Computed values

Within r²SCAN, Co2IrSn in P3m1 is found to have an E_f of -0.08 eV atom⁻¹. MoSe2 in P-6m2 was studied in r2SCAN+rVV10, where its hole eff. mass (ab plane) equals 0.94 m₀ and its m_h* along c equals 2.9 m₀. In the lab, MoSe2 (P63/mmc) shows a hole mass of 0.6 m_e (monolayer, 80 K, micro-ARPES). In the lab, MoSe2 (phase not stated) shows a hole mass of 0.75 m_e (monolayer, spin-resolved, heavier of two spin-split valence bands).